First-principles data

Task: estimate the HSE06 + spin-orbit coupling result for orthorhombic AuTe2Cl in Cmcm, orthorhombic.
Answer: undoped a-axis Seebeck coefficient at 300 K 27 μV K⁻¹, undoped a-axis Seebeck coefficient at 600 K 40 μV K⁻¹ and undoped a-axis Seebeck coefficient at 900 K 38 μV K⁻¹

Task: estimate the r2SCAN with HSE06 band edges result for Sb_Zn in ZnO (growth conditions giving the lowest defect formation energy) (remark: further charges may be stable).
Answer: defect formation energy at the valence band maximum (q = +3) -2.98 eV, defect formation energy at the valence band maximum (q = +2) -1.94 eV and defect formation energy at the valence band maximum (q = +1) -0.62 eV

Task: estimate the r²SCAN result for triclinic Ca5TiSn4(BO3)10 in P-1, triclinic.
Answer: EFG tensor eigenvalue Vzz for Ti -0.85 ×10²¹ V/m², asymmetry parameter η of the Ti EFG tensor 0.86, size of the Ti NMR quadrupolar coupling CQ 5.06 MHz and highest pure quadrupole resonance frequency of titanium 0.999 MHz

Task: estimate the r2SCAN+rVV10 result for B2P2H10 in P1.
Answer: ρ 1.11 g/cc, decomposition energy ΔEd (compound minus competing phases) 38 meV per atom and cohesive energy (E_coh) 3.19 eV per atom

Task: estimate the r2SCAN+U result for rhombohedral Cr2(PO4)3 in R-3, rhombohedral.
Answer: ρ 3.09 g/cc

Task: estimate the r2SCAN+rVV10 result for BaAgScSe3 in Cmcm.
Answer: maximum phonon wavenumber 250 1/cm, maximum ωLO(Γ) 250 1/cm, average phonon frequency 124 1/cm, TD derived from the average phonon frequency 238 K, maximum phonon gap width Δω_max 0 1/cm and zero-point vibrational energy 23.0 meV per atom

Task: estimate the r2SCAN+U result for the (010) surface of Bi2Fe4O9 in Pbam.
Answer: surface energy σ 0.78 J/m²

Q: What does r²SCAN give for monoclinic Sn5Si in Pm, monoclinic?
A: The ρ is 5.22 g/cc, the decomposition energy ΔEd (compound minus competing phases) is 55 meV per atom, the cohesive energy (E_coh) is 3.44 eV per atom and the DOS(EF) is 0.00 per eV per atom.

Task: estimate the PBEsol result for tetragonal MgZnTe2 in P-4m2, tetragonal (biaxial ε∥ = +1.5%, (100) plane).
Answer: volume 31.1 Å3/atom

Q: What does r2SCAN+rVV10 give for a film of Cr(110) on ZnTiO3(10−14)?
A: The vertical distance across the interface is 1.31 Å.

Q: What does r2SCAN+rVV10 give for amorphous Zr57Mg29La14 oxynitride with 50% N (remark: a learned potential made the glass)?
A: The mean Born effective charge of lanthanum is 4.25 e, the mean Born effective charge of magnesium is 2.10 e, the mean Born effective charge of nitrogen is -3.22 e, the mean Born effective charge of oxygen is -2.61 e and the mean Born effective charge of zirconium is 4.60 e.

Q: What does r²SCAN give for amorphous SiO2/largely crystalline HfO2 with an oxide layer of U, at 3.6×10¹⁴ cations/cm² (remark: a learned potential made the glass; this method failed its lab check)?
A: The threshold voltage shift is -0.295 V, the thickness added by the inserted layer is 2.065 Å and the (E − E_crystalline oxide) per cation is 0.389 eV.

Task: estimate the r²SCAN result for trigonal Li14MgNi3N6 in P31m, trigonal (remark: the magnetic order is undecided).
Answer: largest atomic magnetic moment 0.54 Bohr magnetons, saturation magnetic polarisation Js 0.09 T, absolute value of the spin polarization at EF 92 % and E(lowest non-FM order) − E(FM) 1 meV per magnetic atom

Q: What does PBEsol give for trigonal Sr2ZnH6 in P-3m1, trigonal?
A: The calculated VBM–CBM gap is 0.82 eV.

Q: What does r²SCAN give for orthorhombic CaSn2O5 in Cmcm, orthorhombic (for T = 300 K)?
A: The phonon thermal conductivity along the a axis is 5.9 W/m-K, the lattice thermal conductivity along the b axis is 4.1 W/m-K and the lattice thermal conductivity along the c axis is 4.6 W/m-K.

Task: estimate the r²SCAN result for rhombohedral YCu3S3 in R-3, rhombohedral.
Answer: energy above the convex hull 0.0 meV per atom, cohesive energy (E_coh) 4.54 eV per atom and ρ 5.10 g/cc
When YCu3S3 (trigonal, P-3) is measured, the density is 4.7 g/cm³ (pycnometric).

Task: estimate the LDA result for a (1 0 0)-oriented tetragonal PtB surface in I4/mmm, tetragonal (5.7-Å-thick slab).
Answer: work function φ 5.17 eV

Task: estimate the r2SCAN with HSE06 band edges result for F_O in monoclinic CuInW2O8 in C2/c, monoclinic (8f (0.13, 0.32, 0.1)).
Answer: transition level ε(0/+1) measured from the VBM 1.21 eV and transition level ε(0/+1) measured down from the CBM 0.47 eV

Q: What does r²SCAN give for tetragonal Cs2CuF4 in I4/mmm, tetragonal?
A: The energy above the convex hull is 47 meV per atom, the cohesive energy (E_coh) is 3.75 eV per atom and the ρ is 3.94 g/cc.

Q: What does HSE06 give for a (11-20)-oriented rhombohedral SnGe7Te8 surface in R3m, rhombohedral (terminated by half a plane of Ge4Te4, with SnGe3Te4 beneath, from the bulk band edges)?
A: The surface IP is 4.46 eV.

Q: What does r2SCAN with HSE06 band edges give for Ge_Ca in tetragonal Ca2Ge7O16 in P-4b2, tetragonal (remark: further charges may be stable)?
A: The transition level ε(+1/+2) measured from the VBM is 2.14 eV, the transition level ε(+1/+2) measured down from the CBM is 2.91 eV, the transition level ε(0/+1) measured from the VBM is 2.17 eV and the transition level ε(0/+1) measured down from the CBM is 2.89 eV.

Q: What does HSE06 give for nine-layer rhombohedral BaRuO3 (-2.4% [11-20] uniaxial strain)?
A: The calculated VBM–CBM gap is 0.00 eV.

Q: What does r2SCAN+rVV10 give for orthorhombic Ra4SeS3 in Cmmm, orthorhombic?
A: The energy above the convex hull is 5 meV per atom, the cohesive energy (E_coh) is 4.60 eV per atom, the ρ is 6.12 g/cc and the formation energy with SOC is -2.274 eV per atom.

Q: What does r²SCAN give for monoclinic Sc6As3SeS2 in C2/m, monoclinic?
A: The EFG tensor eigenvalue Vzz for Se is 1.55 ×10²¹ V/m², the asymmetry parameter η of the Se EFG tensor is 0.91, the EFG tensor eigenvalue Vzz for S is -0.69 ×10²¹ V/m², the asymmetry parameter η of the S EFG tensor is 0.52, the size of the S NMR quadrupolar coupling CQ is 1.16 MHz and the highest pure quadrupole resonance frequency of sulfur is 0.604 MHz.

Task: estimate the r²SCAN result for CaAg2O4 in Pbcm.
Answer: energy above the convex hull 44 meV per atom, cohesive energy (E_coh) 3.81 eV per atom and ρ 5.83 g/cc

Task: estimate the r²SCAN result for SrVO3 in P63/mmc.
Answer: volume 11.6 Å3/atom
When SrVO3 (Pm-3m) is measured, the volume is 11.35 Å³/atom (diffraction).

Q: What does r2SCAN with HSE06 band edges give for vanadium on the Al site in monoclinic Ca3Al2As4 in C2/c, monoclinic?
A: The transition level ε(0/+1) measured from the VBM is 0.18 eV, the transition level ε(0/+1) measured down from the CBM is 1.55 eV, the transition level ε(-1/0) measured from the VBM is 1.05 eV, the transition level ε(-1/0) measured down from the CBM is 0.68 eV, the transition level ε(-2/-1) measured from the VBM is 1.57 eV and the transition level ε(-2/-1) measured down from the CBM is 0.16 eV.

Task: estimate the r²SCAN result for SrBe3O4 in P-62c.
Answer: highest LO frequency of the IR-active modes 1109 1/cm

Task: estimate the r2SCAN+rVV10 result for monoclinic Ni2PtS6 in C2/m, monoclinic (for T = 300 K).
Answer: cubic anharmonic force as a percentage of the harmonic force at classical thermal displacements 15, four-phonon percentage of the total scattering rate of heat-carrying phonons 5 and coherence contribution to lattice thermal conductivity in percent 0.00

Task: estimate the r2SCAN+rVV10 result for Ba2CeThP4 in P2/m.
Answer: energy above the convex hull 20 meV per atom, cohesive energy (E_coh) 5.18 eV per atom, ρ 5.47 g/cc and formation energy with SOC -1.520 eV per atom

Task: estimate the MS-PBEl result for tetragonal Hf9TiIn2 in P4/mmm, tetragonal.
Answer: density of states within about 0.4 eV of the Fermi energy 1.026 states/eV per atom

Q: What does HSE06 give for triclinic KGe2H3O5 in P1, triclinic (remark: doubtful)?
A: The harmonic mean of the directional hole effective masses is 2.676 m_0.